Computed values

Formula; Space group; Functional; Frequency of the most unstable phonon mode from r2SCAN (negative, or 0 if all modes are stable) [cm^-1]; ω_max (r2SCAN) [cm^-1]; Mode-averaged phonon frequency ω_avg from the r2SCAN meta-GGA [cm^-1]; r2SCAN ratio of the top to the bottom of the first phonon gap (1 if gapless); DFT-r2SCAN zero point energy [meV atom⁻¹]; Lattice vibrational entropy (r2SCAN, T = 298 K) [J/(mol K)]; experiment
CuCl₂; Pnnm, #58; harmonic phonons (r²SCAN+rVV10, with PBEsol+U's Born charges); 0; 330; 175; 1.17; 32.5; 104.7; CuCl2 (C2/m): standard entropy = 108.1 J/(mol K) (298.15 K, evaluated compilation)